DFT results

Crystal; Symmetry; Case; experiment; Method; Remark; Result
tungsten disulfide (WS2); #194; 2D sheet, 4-layer stack; -; r2SCAN+rVV10; -; cleavage energy Ecl 0.39 J m-2
Sr3SiO; #62; -; band gap 0.84 eV (powder, diffuse reflectance); DFT-HSE06; -; "calculated direct band gap 0.76 eV; density 3.98 g/cm3; decomposition energy ΔEd (compound minus competing phases) -13 meV atom⁻¹"
silica (SiO2); #33; [001] axis strained uniaxially by -2.25%; unstrained SiO2 (amorphous, fused quartz glass): density 2.2 g/cm³ (293 K); DFT-PBE; -; "a 5.146 Å; lattice parameter b 7.101 Å; lattice parameter c 4.969 Å; density 2.198 g/cm3; mean nearest-neighbour (NN) spacing 1.626 Å; minimum distance from Si to its nearest neighbors 1.626 Å"
Zr2HfCN2; #156; -; -; PET-OMAD-S (machine-learned potential); -; "C44 176.3 GPa; Poisson's ratio (Hill) 0.238; longitudinal sound velocity vl (polycrystalline) 6.811 km/s; transverse elastic wave velocity in the polycrystal 3.992 km/s; θD from elastic constants 576.3 K"
sodium barium phosphide NaBaP; #194; -; -; DFT-HSE06; -; calculated direct band gap 1.50 eV
Ti; P6/mmm; -1.5% biaxial strain in the (0001) plane; unstrained Ti (P63/mmc): resistivity 45.35 μΩ cm (single crystal, in the basal plane, 273 K), resistivity 48 μΩ cm (single crystal, along c, 273 K), electron–phonon coupling constant 0.38 (empirical, from tunnelling, Tc and specific heat); DFT-PBEsol; -; "wavenumber of the lowest-lying optical phonon at the Brillouin zone centre (negative if imaginary) 128.5 cm⁻¹; ρph(300 K) in the ab plane 40.67 μΩ·cm; c-axis electron-phonon resistivity at 300 K 42.39 μΩ·cm; electron-phonon interaction constant lambda 0.473; average distance an electron travels between collisions at 300 K 3.281 nm"
NaOH; P21; -; -; DFT-r2SCAN; -; "clamped-ion dielectric permittivity ε(∞) 2.29; wavenumber of the lowest optical phonon at the Γ point 106 cm⁻¹; highest Γ-point phonon frequency including LO–TO splitting 3681 cm⁻¹; average frequency ω_avg of the polar lattice vibrations 232 cm⁻¹"
FeSb2O3F2; #63; -; -; r2SCAN+U; -; "density 4.71 g/cm3; decomposition energy ΔEd (compound minus competing phases) 52 meV atom⁻¹"
lithium iridium germanide LiIrGe; #43; -; -; DFT-r2SCAN; -; calculated bandgap 0.00 eV
hafnium titanium nitride HfTi3N4; #221; -; -; DFT-r2SCAN; -; "smallest eigenvalue of the plasma frequency tensor 7.64 eV; planar-surface αs 22 %; −ε1/ε2 at 633 nm 4.35; R at 633 nm 88 %; reflectance difference between polarizations at 633 nm 0 points; ωp,mid/ωp,max (principal values) 1"
TaHf3S3Se5; #6; 2D sheet, 2-layer stack; -; PBE+D3(BJ); -; cleavage energy Ecl 0.47 J m-2
sodium azide (NaN3); #166; (0001) plane strained biaxially by -1.6%; -; DFT-r2SCAN; -; out-of-plane strain normal to (0001) 0.662 %
2H graphite (carbon); -; 2D sheet, 2-layer stack; -; DFT (LDA); doubtful; cleavage energy Ecl 0.17 J m-2
K2Sr2N; R-3m; -; -; r2SCAN+rVV10; -; calculated bandgap 0.00 eV
TaSi5C6; #156; (11-20) plane strained biaxially by -0.8%; -; DFT-r2SCAN; -; "near-Fermi-level density of states (DOS, window half-width ≈ 0.4 eV) 0.154 states/eV per atom; strain energy 2.434 meV atom⁻¹; average in-plane stress (tensile positive) -4.379 GPa"
intermetallic AgIn3; #187; -; -; DFT-r2SCAN; -; "near-Fermi-level density of states (DOS, window half-width ≈ 0.2 eV) 0.373 states/eV per atom; Drude ħω_p (rms average over x, y and z) 8.911 eV; basal-plane Drude plasma energy ħω_p 8.901 eV; ωp ∥ c 8.929 eV; ⟨ρλ⟩ (orientational average) 8.792 10⁻¹⁶ Ω m²; bulk resistivity × MFP, basal plane 8.643 10⁻¹⁶ Ω m²"
HgAs2O6; #162; -; -; PET-OMAD-S (machine-learned potential); -; compression modulus 132 GPa
Ti2AlN; P63/mmc; (20-23) surface; -; DFT-r2SCAN; -; surface formation energy 2.20 J m-2
potassium yttrium sulfide KYS2; #166; -; -; DFT (LDA); -; compression modulus 53 GPa
LaPd; Cmcm; -; formation enthalpy -150 kJ/mol (298 K, high temperature calorimetry); vdW-DF2; -; E_form -0.97 eV atom⁻¹
tungsten sulfide WS4; #5; -; -; an optimally tuned hybrid (PBE-based, with a spin-orbit correction); -; calculated difference between the minimum direct gap and the fundamental gap with the optimally tuned hybrid functional 0.00 eV
intermetallic RuFe2Pd; #123; -; -; DFT-PBEsol; doubtful; "near-Fermi-level density of states (DOS, window half-width ≈ 0.4 eV) 1.264 states/eV per atom; highest spin moment of any atom 2.823 Bohr magnetons"
TiSi3C4; P-4m2; +2% biaxial strain in the (001) plane, other dimensions held; -; DFT-PBEsol; -; "reciprocal of the direction-averaged inverse hole effective mass 0.666 m0; strain energy 12.01 meV atom⁻¹; average in-plane stress (tensile positive) 8.717 GPa"
Pd2AgH2; I4/mmm; compare: mixture; -; BEEF-vdW against the same mixture; -; BEEF-vdW decomposition energy ΔEd (compound minus competing-phase mixture) 24 meV atom⁻¹